Computed values

Formula; Symmetry; Case; Theory; Remark; Result; experimental value
NaCl-type lanthanum monosulfide; -; -; vdW-DF-cx; -; a 5.819 Å; a = 5.854 Å
scandium sesquisulfide; C2/m, No. 12; -2.25% uniaxial strain along [010]; DFT-PBEsol; without LO-TO splitting; highest-frequency Γ mode without LO–TO splitting 377 cm⁻¹; -
amorphous Zr63Hf32La5 oxide; -; -; r2SCAN+rVV10; "a learned potential made the glass; this method failed its lab check; its conductivities tend to be low"; "thermal conductivity at 100 K from Allen-Feldman theory 0.450 W/(m·K); thermal conductivity at 150 K from Allen-Feldman theory 0.634 W/(m·K); thermal conductivity at 200 K from Allen-Feldman theory 0.768 W/(m·K); thermal conductivity at 250 K from Allen-Feldman theory 0.863 W/(m·K); thermal conductivity at 400 K from Allen-Feldman theory 1.01 W/(m·K); thermal conductivity at 500 K from Allen-Feldman theory 1.06 W/(m·K)"; -
VCrO3; R-3, No. 148; -; r2SCAN+U; -; "mean Bader atomic volume of chromium 7.7 Å3; mean Bader atomic volume of vanadium 7.8 Å3; mean Bader atomic volume of oxygen 11.4 Å3"; -
Lu2Cu2In; P4/mbm; -; DFT (r2SCAN); -; "superconducting energy gap 0.064 meV; λ_L 53 nm; SC coherence length (ξ) 1100 nm; phonon-enhanced Sommerfeld coefficient 12 mJ/(K² mol of formula units); density of states at the Fermi level for both spins 0.69 per eV per atom; Drude plasma energy 4.5 eV"; -
In2RaF8; C2/m, No. 12; -; r2SCAN shifted to the HSE06 gap; -; "threshold energy for direct absorption of 1 per micrometer 6.28 eV; computed absorption onset relative to the band gap 0.40 eV; threshold energy for direct absorption of 10 per micrometer 7.06 eV; optical absorption coefficient for vertical transitions at a wavelength of 589 nm 0.00 per μm; ideal solar conversion efficiency of a 0.5 micron thick PV cell without phonon-assisted absorption 0.0 %"; -
Ru2Y2Si2C(001); C2/m, No. 12; terminated by a half layer of C, with Y beneath; DFT (r2SCAN); -; outward displacement of the outermost C atoms relative to the slab centre -0.26 Å; -
Bi2Ba3O7(110); I4/mmm, No. 139; terminated by a half layer of O, with Ba3Bi2O3 beneath; DFT (r2SCAN); -; surface energy per unit area 0.50 J/m^2; -
HfKON; Pca21, No. 29; -; DFT (r2SCAN); -; average volume per atom 18.7 Å^3/atom; -
Al2Pt3Zr(0001); P63/mmc, No. 194; terminated by a half layer of Pt, with Al beneath; DFT (r2SCAN); -; outward displacement of the outermost Pt atoms relative to the slab centre -0.44 Å; -
niobia; C2, No. 5; -; DFT (r2SCAN); -; "hull distance 354 meV per atom; E_coh per atom 6.40 eV per atom; theoretical density 5.55 g/cm3"; Nb2O5 (phase not stated): cohesive energy = 6.79 eV per atom, density = 4.47 g/cm³ (given as specific gravity)
Ca2PdIn; P4/mmm; -; DFT-PBEsol; -; incompressibility 48 GPa; -
CdRhSr(11-1); P21/c, No. 14; -; DFT (r2SCAN); -; surface energy per unit area 0.79 J/m^2; -
alpha-iron trifluoride; -; at 300 K; r2SCAN+U; -; "lattice thermal conductivity κ_L of an individual 100 nm crystallite along the a axis 4.8 W/(m·K); lattice thermal conductivity κ_L of an individual 100 nm crystallite along the b axis 4.8 W/(m·K); lattice contribution to the thermal conductivity along c within one grain of size 100 nm 6.6 W/(m·K)"; -
Al2O3; -; Mg migration by the vacancy mechanism, θ-phase, on Al's site, paired with a vacancy of Al, charge -4; DFT (r2SCAN); this method missed its lab check; migration energy barrier in the [0 1 0] direction 2.54 eV; -
rhombohedral perovskite AlBiO3; -; bismuth-on-aluminum antisite defect; hybrid DFT (HSE06); further charges may be stable; "(2+/0) defect level above the top of the valence band 2.22 eV; (2+/0) defect level below the bottom of the conduction band 1.92 eV"; -
fcc metallic rhodium; -; N_i diffusion; DFT (r2SCAN); -; 3D migration barrier 1.26 eV; -
InAuBa3; Fmmm, No. 69; -; DFT (r2SCAN); -; "C44 12.9 GPa; C55 8.4 GPa; C66 11.2 GPa"; -
amorphous Si3N4; -; interstitial F, mean over sites; DFT (r2SCAN); "the same calculation in HSE06 failed its lab check in oxides; a learned potential made the glass"; (0/−) defect level above the top of the valence band 0.09 eV; -
PbTi2SnO6; Fm-3m; -; SevenNet-l3i5 (machine-learned potential); -; incompressibility 174 GPa; -
Y5MgTe4; I4/m; -; r2SCAN, intrinsic part, bands filled at 300 K; -; "SHC for spin along the spin-current direction (r2SCAN) 30 ħ/e S/cm; σ_SH (r2SCAN) -113 ħ/e S/cm"; -
Bi2PdTi4; I4/mcm, No. 140; -; DFT (r2SCAN); -; "PDOS(E_F) of titanium 3d orbitals per eV per atom of Ti 0.93; PDOS(E_F) of palladium 4d orbitals per eV per atom of Pd 0.19; PDOS(E_F) of bismuth 6s orbitals per eV per atom of Bi 0.005; PDOS(E_F) of bismuth 6p orbitals per eV per atom of Bi 0.15"; -
Ba2FeRuO6; Fm-3m; at 600 K; r2SCAN+U; -; "wavenumber below which modes carry 50% of the heat in a polycrystal with 100 nm grains 95 cm⁻¹; wavenumber below which modes carry 90% of the heat in a polycrystal with 100 nm grains 283 cm⁻¹"; -
AlSb2S4Br; C2/m; -; r2SCAN+rVV10; -; "n(Al 3p) per atom summed over filled states 1.7; n(Sb 5s) per atom summed over filled states 1.9; occupied Sb 5s band centre relative to the VBM -8.15 eV; n(Sb 5p) per atom summed over filled states 2.3; n(S 3p) per atom summed over filled states 4.6; occupied S 3p band centre relative to the VBM -3.14 eV"; -
CsRhPbH6; P3m1; -; DFT (r2SCAN); -; average volume per atom 15.7 Å^3/atom; -
NiCu5Zn6; Cmmm; -; DFT (r2SCAN); -; "reflectance trough wavelength 440 nm; reflectivity at the dip wavelength 32 %"; -
Ru2NdB2; Fddd, No. 70; -; DFT (r2SCAN); -; "zz component of the Ru electric-field-gradient tensor in its principal axis system 12.0 ×10²¹ V/m²; quadrupole asymmetry parameter for ruthenium 0.58; Ru quadrupolar coupling magnitude 133 MHz; frequency of the uppermost Ru NQR line 37.8 MHz; zz component of the B electric-field-gradient tensor in its principal axis system -1.13 ×10²¹ V/m²; quadrupole asymmetry parameter for boron 0.70"; -
Cs2RbInP2; Ibam; -; r2SCAN+rVV10 with HSE06 band edges; -; E_C − E_F at the n-type dopability limit -0.19 eV; -
2H-silicon carbide; P63mc, No. 186; substitutional titanium impurity at the silicon site, in the growth that favours it most; r2SCAN with HSE06 band edges; -; "E_form at the VBM (q = 0) 2.31 eV; E_form at the VBM (q = -1) 5.40 eV; E_form at the VBM (q = -2) 9.21 eV"; -
SbO(AsO4); P212121; holes; HSE06 with spin–orbit coupling; The holes are so heavy that they may hop rather than move in bands, which the calculation assumes; "maximum S²σ/τ at room temperature 10 ×10¹⁰ W/(m K² s); maximum S²σ/τ at 600 K 12 ×10¹⁰ W/(m K² s); maximum S²σ/τ at 900 K 12 ×10¹⁰ W/(m K² s)"; -
La4SbNSe2; Cmcm, No. 63; -; r2SCAN+rVV10; -; average volume per atom 28.7 Å^3/atom; -
BaGaSb; P3m1; at 300 K; r2SCAN+rVV10; -; "frequency below which phonons contribute 50% of κ_L 54 cm⁻¹; frequency below which phonons contribute 90% of κ_L 90 cm⁻¹"; -